Simulation summary

| crystal | system | theory | theoretical optical gap [eV] | measured |
|---|---|---|---|---|
| CaFe2O4-type strontium indate | on the r2SCAN structure | G0W0 and the Bethe-Salpeter equation, for the lowest exciton, which may be dark or indirect | 3.64 | band gap = 3.8 eV (orthorhombic, powder, UV-vis diffuse reflectance) |